DFT results

Calculations on La<sub>2</sub>C<sub>2</sub>O (space group C2/c, monoclinic) with DFT-r2SCAN yield a V<sub>zz</sub> at the O nucleus of 1.71 ×10²¹ V/m², an EFG asymmetry parameter η at the O site of 0.12, a size of the O NMR quadrupolar coupling C<sub>Q</sub> of 1.06 MHz and a highest zero-field quadrupole resonance frequency of the O nuclei of 0.316 MHz.

Calculations on Mg2Hf3Ta2N8H2 (space group R-3m) with DFT-r2SCAN yield an elastic shear modulus of 94.6 GPa and a Young's modulus of 228 GPa.

With DFT-r2SCAN, we obtain for La<sub>2</sub>Ir<sub>3</sub>Ga (space group R-3m, rhombohedral) a ħω_p of 3.63 eV, a root-mean-square Fermi velocity of 5.07 ×10⁵ m/s, a ρ<sub>0</sub> × λ of 20.4 ×10⁻¹⁶ Ω m², a ħω_p,min of 3.56 eV, a largest principal plasma frequency of 3.67 eV and an electrical resistivity times electron mean free path (ρ·λ) for transport along the best axis of 20.0 ×10⁻¹⁶ Ω m².

Calculations on the (130) surface of Sb2TeSe2 (space group Pnma) with r²SCAN+rVV10 yield a surface energy per unit area of 0.23 J m-2.

With r²SCAN+U, we obtain for a random alloy of V0.375Ge0.625O2 (space group P42/mnm) a formation energy per atom of -2.12 eV/atom.

With rVV10, we obtain for delta-GaSe (space group P63mc) (+2% uniaxial strain along [11-20]) a frequency of the lowest Γ-point optical mode (negative values denote imaginary frequencies) of 11.89 cm-1.

Calculations on La<sub>2</sub>PdGa<sub>12</sub> (space group P4/nbm, tetragonal) with DFT-r2SCAN yield a volume per atom of 19.6 Å³ per atom. Measurements on it find a volume of 19.34 Å³/atom (diffraction).

With DFT-r2SCAN, we obtain for the (11-21) surface of ThB2 (space group P6/mmm) a surface energy per unit area of 1.85 J m-2.

With DFT-r2SCAN, we obtain for the (010) facet of orthorhombic Cu<sub>3</sub>Ge (terminated by half a plane of CuGe, with 2 Cu beneath) an outward shift δz of outer Cu atoms with respect to mid-slab of -0.22 Å and an outward shift δz of outer Ge atoms with respect to mid-slab of -0.13 Å.

With DFT-HSE06, we obtain for the (100) facet of cavoite (CaV<sub>3</sub>O<sub>7</sub>) (Ca-terminated, with 2 O, O and 2 V beneath, from the bulk band edges) a surface ionisation energy of 4.28 eV.

Calculations on Hf4SnGeN2 (space group P-6m2) with DFT-r2SCAN yield an optical reflectivity R at 450 nm of 56 %, an optical reflectivity R at 550 nm of 52 %, an optical reflectivity R at 633 nm of 52 % and an optical reflectivity R at 650 nm of 53 %.

With r²SCAN+D3(BJ), we obtain for WMo<sub>2</sub>S<sub>2</sub>Se<sub>4</sub> (space group Cm, monoclinic) (uniaxial strain ∥ [010]: +2.4%) a maximum first-shell bond length around selenium of 2.538 Å and a ⟨ε<sub>⊥</sub>⟩ of -0.559 %.

With the study of adsorption in HSE06 (starting from r²SCAN+rVV10's structures), we obtain for the (110) facet of In<sub>4</sub>AsP<sub>3</sub> (space group I-42m, tetragonal) an E<sub>ads</sub>(O) from HSE06 of -0.10 eV, an E<sub>ads</sub>(S) from HSE06 of -1.04 eV and a HSE06 adsorption energy of O relative to that of S of 0.941 eV.

With DFT-r2SCAN, we obtain for ScCuSn2 (space group Cmcm) a ρλ figure of merit along the worst transport axis of 34.6 ×10⁻¹⁶ Ω m².

With DFT-r2SCAN, we obtain for a neutral missing Sr atom (VSr) in SrNi<sub>5</sub>As<sub>3</sub> (space group Cmcm, orthorhombic) (under strontium-rich conditions) a defect formation energy (no ionic relaxation) of 3.33 eV and a change in net magnetisation of 0.0 Bohr magnetons.

With SG4, we obtain for a freestanding sheet of NbS<sub>2</sub>F<sub>2</sub> (space group P-1, triclinic) (1 layer thick) a surface ionisation energy of 5.36 eV.

With r²SCAN+U, we obtain for SrLaCoFeO<sub>6</sub> (space group Cm, monoclinic) (remark: may be too low, without LO-TO splitting) a highest phonon frequency ω<sub>max</sub> of 655 cm-1.

With DFT-HSE06, we obtain for neutral Pd on the Ru site (PdRu) in Zr<sub>4</sub>RuPd (space group P4/mmm, tetragonal) (24 atoms/cell) a N(E) within ~0.4 eV of E<sub>F</sub> of 0.591 states/eV per atom.

With r²SCAN+rVV10, we obtain for a neutral missing Ge atom (VGe) in GeAsTe<sub>3</sub> (space group P-31m, trigonal) (under germanium-rich conditions) a defect formation energy (no ionic relaxation) of 2.38 eV and a change in net magnetisation of 0.0 Bohr magnetons.

Calculations on GaVO4 (space group C2/m) with DFT-r2SCAN yield a formation energy per atom of -2.31 eV/atom.

With HISS, we obtain for AuZn<sub>2</sub>AlTe<sub>4</sub> (space group I-42m, tetragonal) a volume per atom of 29.1 Å³ per atom.

With DFT-r2SCAN, we obtain for PdPt<sub>2</sub>Se<sub>4</sub> (space group Fd-3m, cubic) a volume per atom of 21.0 Å³ per atom.

Calculations on kesterite Cu<sub>2</sub>ZnGeTe<sub>4</sub> with HSE06 + SOC yield a Seebeck coefficient S<sub>a</sub> of the undoped material at 300 K of -126 uV/K, a Seebeck coefficient S<sub>a</sub> of the undoped material at 600 K of -78 uV/K, a Seebeck coefficient S<sub>a</sub> of the undoped material at 900 K of -54 uV/K, a thermoelectric power of the undoped crystal parallel to the c axis at 300 K of -73 uV/K, a thermoelectric power of the undoped crystal parallel to the c axis at 600 K of -4 uV/K and a thermoelectric power of the undoped crystal parallel to the c axis at 900 K of 41 uV/K.

With r²SCAN+rVV10 shifted to the HSE06 gap, we obtain for Nd<sub>3</sub>AlS<sub>6</sub> (space group Cmc2<sub>1</sub>, orthorhombic) (remark: 4f levels left out) a photon energy hν at the 1 per micron onset of direct absorption of 3.19 eV, a calculated excess of the optical onset over the energy gap of 0.23 eV, a photon energy hν at the 10 per micron onset of direct absorption of 3.65 eV, a linear absorption coefficient (direct transitions, 589 nm) of 0.00 per μm and an ideal solar cell efficiency for a 0.5 μm thick absorber with direct absorption only of 3.0 %.

With vdW-DF2, we obtain for IrPTe (space group P2<sub>1</sub>/c, monoclinic) a hole effective mass m<sub>h</sub>* harmonically averaged over directions of 0.382 m₀.

Calculations on NbPd<sub>6</sub>Au (space group P4/mmm, tetragonal) with DFT-r2SCAN yield a Nb 4d orbital occupancy per atom of 3.9, a Nb 4d-band center vs. E<sub>F</sub> (occupied states) of -3.25 eV, a Pd 4d orbital occupancy per atom of 9.3, a Pd 4d-band center vs. E<sub>F</sub> (occupied states) of -2.79 eV, an Au 5d orbital occupancy per atom of 9.7 and an Au 5d-band center vs. E<sub>F</sub> (occupied states) of -3.94 eV.

With r²SCAN+rVV10, we obtain for Pm-3m NbIr3(110) on F-43m NdPdBi(110) a shortest nearest-neighbor distance across the interface of 2.71 Å and an interface dipole barrier of 1.03 eV.

With vdW-DF-C09, we obtain for A15 Ti<sub>3</sub>Au a N(E) within ~0.2 eV of E<sub>F</sub> of 0.962 states/eV per atom.

Calculations on FePdPtAg (space group P4mm, tetragonal) with DFT-r2SCAN yield an Ag 4d orbital occupancy per atom of 9.8 and an Ag 4d-band center vs. E<sub>F</sub> (occupied states) of -4.34 eV.

Calculations on double perovskite Ba2NiMoO6 (space group Fm-3m) (at 600 K) with r²SCAN+U yield a frequency at which the normalised accumulated lattice thermal conductivity for 100 nm crystallites reaches 50% of 86 cm-1 and a frequency at which the normalised accumulated lattice thermal conductivity for 100 nm crystallites reaches 90% of 305 cm-1.

Calculations on amorphous Ta71Zr29 oxide with r²SCAN+rVV10 (remark: a learned potential made the glass) yield a harmonic heat capacity at 500 K of 0.383 kJ/(kg K) and a harmonic heat capacity at 600 K of 0.397 kJ/(kg K).

With r²SCAN+rVV10, we obtain for RhIrSe<sub>3</sub> (space group R32, rhombohedral) a total magnetic moment per atom of 0.00 μ_B/atom.